DFT-r2SCAN gives the (11$\bar{2}$0) face of 4H-SiC (P6$_3$mc) (outermost layer SiC, subsurface SiC) an outward relaxation of surface Si atoms relative to the slab center of -0.23 Å and an outward relaxation of surface C atoms relative to the slab center of -0.02 Å.

SOGGA predicts that a neutral Te-on-S antisite (site 3 of 3) in Mo2V2S3Te5 (P3m1) (36-atom cell) has an electronic density of states near the Fermi level (within about 0.4 eV) of 0.391 states/eV per atom, a spin polarisation near the Fermi level of -19.45 %, a net magnetic moment of the simulation cell (spin only) of 4.841 μB and a highest spin magnetic moment among all atomic sites of 0.846 μB.

r2SCAN+rVV10 gives KAlSe2 (C2/c) a m$_e$* at 14° from c of 0.24 mₑ and a conduction-band effective mass normal to that direction of 0.30 mₑ.

r2SCAN+rVV10 predicts that Cs$_2$Gd$_6$N$_2$Te$_7$ (C2/m) has a Cs RMS displacement per axis at 0 K of 0.051 Å, a Gd RMS displacement per axis at 0 K of 0.035 Å, a N RMS displacement per axis at 0 K of 0.057 Å and a Te RMS displacement per axis at 0 K of 0.041 Å.

DFT-HSE06 gives interstitial Cu in amorphous Si2N2O (mean over sites) (remark: this method missed its lab check in oxides; a learned potential made the glass; only 2 of 6 sites gave a value) a vertical defect level above E$_v$, charge state +1 to +2 of -0.74 eV and a +1 → +2 charge transition level below the conduction band bottom, atoms fixed in the relaxed structure of charge state +1 of 5.70 eV.

r2SCAN+rVV10 gives Ba$_{12}$Pt$_5$As (C2/m) a second-order elastic constant C$_{11}$ of 33.5 GPa, a second-order elastic constant C$_{12}$ of 12.8 GPa, a second-order elastic constant C$_{13}$ of 8.4 GPa, a second-order elastic constant C$_{22}$ of 33.4 GPa, a second-order elastic constant C$_{23}$ of 8.6 GPa and a second-order elastic constant C$_{33}$ of 20.7 GPa.

DFT-r2SCAN gives YPt6Ga (P4/mmm) an average volume per atom of 16.1 Å³/atom.

DFT-r2SCAN predicts that NaMgSi$_3$N$_5$ (P2$_1$) has a magnetic moment per atom of 0.00 Bohr magnetons per atom.

r2SCAN+rVV10 predicts that C14H16N4O3 (P-1) has an energy above the convex hull of 162 meV/atom, a cohesive energy (E$_{coh}$) of 4.92 eV atom⁻¹ and a crystal density of 1.55 g cm⁻³.

r2SCAN+U+rVV10 gives Cu$_5$CdBr$_{12}$ (C2/m) an average Bader charge of Cu of 0.81 e, an average Bader charge of Cd of 1.06 e and an average Bader charge of Br of -0.43 e.

DFT-r2SCAN gives Rb$_2$CaNpO$_6$ (Fm$\bar{3}$m) an absolute local spin moment on O including SOC of 0.10 μB and a total spin magnetization with SOC of 0.74 μB per formula unit.

DFT (LDA) gives ordered Sn$_{0.5}$Ge$_{0.4}$Si$_{0.1}$ (Imm2) (shear strain of +1.5% between the [001] and [100] directions) an electronic density of states near the Fermi level (within about 0.2 eV) of 0.074 states/eV per atom, a strain energy per atom of 0.731 meV/atom and a shear stress τ of 0.564 GPa.

DFT-r2SCAN gives the (001) face of fcc Tm (7.5 Å thick film) a magnetic moment per atom of 1.54 Bohr magnetons per atom.

DFT-r2SCAN gives Cs$_2$TlYF$_6$ (Fm$\bar{3}$m) an energy above the convex hull of 18 meV/atom, a cohesive energy (E$_{coh}$) of 4.63 eV atom⁻¹, a crystal density of 4.98 g cm⁻³ and a formation enthalpy with spin-orbit coupling of -3.324 eV atom⁻¹.

r2SCAN+rVV10 with HSE06 band edges predicts that an iron substitutional on aluminum in Sr$_3$AlP$_3$ (Cmce) has a double donor level (2+/1+) above E$_v$ of 0.00 eV, a double donor level (2+/1+) below E$_c$ of 1.79 eV, a donor level (1+/0) above E$_v$ of 0.36 eV, a donor level (1+/0) below E$_c$ of 1.44 eV, an acceptor level (0/1-) above E$_v$ of 1.42 eV and an acceptor level (0/1-) below E$_c$ of 0.38 eV.

DFT-HSE06 predicts that In$_2$BP$_3$O$_{12}$ (P6$_3$/m) has a heat of formation of -2.22 eV atom⁻¹.

HSE06 + spin-orbit coupling predicts that holes in WMo2S6 (P3m1) has a thermoelectric power at 300 K and a carrier density of 1e+18 cm⁻³ of 454 μV K⁻¹, a thermoelectric power at 300 K and a carrier density of 1e+19 cm⁻³ of 259 μV K⁻¹, a thermoelectric power at 300 K and a carrier density of 1e+20 cm⁻³ of 92 μV K⁻¹ and a thermoelectric power at 300 K and a carrier density of 1e+21 cm⁻³ of 26 μV K⁻¹.

r2SCAN+rVV10 predicts that NbNiSe5 (Cmcm) has a ħω_p (intraband, unscreened) of 3.04 eV, a lowest unscreened intraband plasma energy over electric-field directions of 0.77 eV, a position of the lowest plasmon resonance of 20.62 eV, an absorptance averaged over the solar spectrum in the opaque limit of 52 %, a fraction of daylight transmitted by a 10-nm-thick film of 38 % and a spectral width of the hyperbolic regime of 0.61 eV.

DFT-r2SCAN predicts that skutterudite RhAs$_3$ has a main component V$_{zz}$ of the EFG tensor at Rh of -2.41 ×10²¹ V/m², an asymmetry parameter of the electric field gradient at Rh of 0.00, a main component V$_{zz}$ of the EFG tensor at As of -14.1 ×10²¹ V/m², an asymmetry parameter of the electric field gradient at As of 0.64, a magnitude of the As quadrupole coupling constant of 106 MHz and a highest zero-field quadrupole resonance frequency of the As nuclei of 56.5 MHz.

DFT-r2SCAN gives Ca$_3$GaAs$_3$ (Pnma) a bulk modulus B$_0$ of 50 GPa.

r2SCAN + spin-orbit coupling gives conduction-band electrons in FeP$_4$ (C222$_1$) (remark: The undoped crystal's own electrons and holes change the coefficient by 10 μV/K or more up to 10¹⁸ per cm³ at 900 K, and the second set's often at heavier doping and lower temperature too. Those values hang on the gap, and on giving electrons and holes the same relaxation time. r2SCAN usually makes a gap too narrow. HSE06 gives these bands a gap of 1.81 eV) a thermoelectric power at 600 K and a carrier density of 1e+18 cm⁻³ of -694 μV K⁻¹, a thermoelectric power at 600 K and a carrier density of 1e+19 cm⁻³ of -497 μV K⁻¹, a thermoelectric power at 600 K and a carrier density of 1e+20 cm⁻³ of -308 μV K⁻¹ and a thermoelectric power at 600 K and a carrier density of 1e+21 cm⁻³ of -148 μV K⁻¹.

DFT-r2SCAN gives CoCuGa$_2$ (P4/mmm) a largest sphere-integrated spin magnetic moment of 0.99 μB.

DFT-r2SCAN gives La2Ag2Ga3 (C2/m) a main component V$_{zz}$ of the EFG tensor at La of 3.30 ×10²¹ V/m², an asymmetry parameter of the electric field gradient at La of 0.26, a magnitude of the La quadrupole coupling constant of 16.4 MHz, a highest zero-field quadrupole resonance frequency of the La nuclei of 3.50 MHz, a main component V$_{zz}$ of the EFG tensor at Ag of -3.49 ×10²¹ V/m² and an asymmetry parameter of the electric field gradient at Ag of 0.19.

As measured, unstrained InSb (F-43m) has a volume of 34.12 Å³/atom (diffraction). BEEF-vdW gives zinc-blende InSb (F-43m) (+2.4% uniaxial strain along [001]) an average volume per atom of 37.7 Å³/atom.